Calculated properties

SevenNet-l3i5+D3(BJ) (machine-learned potential) run on ScGaIn₂O₆ (space group P-6m2), periodic 1/1 multilayer finished: volume = 12.4 Å³/atom
LDA run on B₂SbP (space group P-4m2) finished: volume = 14.2 Å³/atom
GGA-PBE run on Mn₂Co₂C (space group P4/mmm) finished: volume = 10.7 Å³/atom
r²SCAN run on SrZnGaP₂ (space group R-3m) finished: volume = 21.5 Å³/atom
r²SCAN+U run on Ba₂MnTcO₆ (space group R-3m) finished: volume = 12.9 Å³/atom
r²SCAN run on KNa₅Nb₂O₈ (space group P1) finished: volume = 16.6 Å³/atom
GGA-PBEsol run on Cd₆TeS₂Se₃ (space group Cm) finished: volume = 26.2 Å³/atom
r²SCAN+rVV10 run on NaMgH₃ (sodium magnesium hydride) (space group R-3c) finished: volume = 10.9 Å³/atom; vs measured: NaMgH3 (Pnma): volume 11.38 Å³/atom (diffraction)
r²SCAN+rVV10 run on K₃MoH₉ (space group P6₃/mmc) finished: volume = 13.7 Å³/atom
GGA-PBE run on Li₂EuTe₂ (space group P-3m1) finished: volume = 28.1 Å³/atom
LDA run on TiNbCN (space group R3m) finished: volume = 10.0 Å³/atom
GGA-PBE run on LiBC (lithium borocarbide) (space group P6₃/mmc), +0.5% [1-100] uniaxial strain finished: volume = 7.7 Å³/atom
r²SCAN run on BC8 elemental tin finished: volume = 32.2 Å³/atom; vs measured: Sn (I41/amd): volume 27.06 Å³/atom (298 K, diffraction)
rSCAN run on In₂AlSb₃ (space group I-4m2) finished: volume = 33.2 Å³/atom
PET-OMAD-S (machine-learned potential) run on CsCl-type AlIr finished: volume = 13.4 Å³/atom
GGA-PBEsol run on MgCd₂S₃ (space group I-4m2) finished: volume = 24.0 Å³/atom
GGA-PBEsol run on Ti₃InN₄ (space group Pm-3m) finished: volume = 10.2 Å³/atom
r²SCAN run on Zr₂Mn₂InAl (space group Cmcm) finished: volume = 18.4 Å³/atom
r²SCAN+rVV10 run on CsCuMgTe₂ (space group P2/m) finished: volume = 31.0 Å³/atom
GGA-PBEsol run on Lu3InSe6 (space group R-3) finished: volume = 26.1 Å³/atom
r²SCANh run on CsMgSb (space group P4/nmm) finished: volume = 36.5 Å³/atom
r²SCAN run on bcc tantalum metal, (001) in-plane biaxial strain of -0.5% finished: volume = 18.0 Å³/atom; vs measured: unstrained Ta (Im-3m): volume 18.01 Å³/atom (diffraction)
r²SCAN run on TiPN₃ (space group Cmc2₁) finished: volume = 11.2 Å³/atom
GGA-PBE run on Li₂O (lithia) (space group Fm-3m), (001) in-plane biaxial strain of -2% finished: volume = 8.2 Å³/atom; vs measured: unstrained Li2O (Fm-3m): volume 8.26 Å³/atom (diffraction)
r²SCAN run on ZrFeP (space group Pnma) finished: volume = 14.6 Å³/atom
PET-OMAD-S (machine-learned potential) run on Sn2S3Te (space group R-3m) finished: volume = 25.1 Å³/atom
GGA-PBE run on cubic trilithium antimonide finished: volume = 17.7 Å³/atom; vs measured: volume 17.75 Å³/atom (diffraction)
LDA run on LuRh3B (space group Pm-3m) finished: volume = 13.7 Å³/atom; vs measured: volume 13.99 Å³/atom (diffraction)
GGA-PBEsol run on baddeleyite-type titania (space group P2₁/c) finished: volume = 9.6 Å³/atom; vs measured: volume 8.68 Å³/atom (diffraction)
r²SCAN+rVV10 run on Cs₂PdCl₂F₂ (space group Cmmm) finished: volume = 27.1 Å³/atom
rev-vdW-DF2 run on Zr₂Te₃I (space group P3m1) finished: volume = 30.8 Å³/atom
SCAN run on zinc-blende ZnSe (space group F-43m) finished: volume = 22.4 Å³/atom; vs measured: volume 22.76 Å³/atom (diffraction)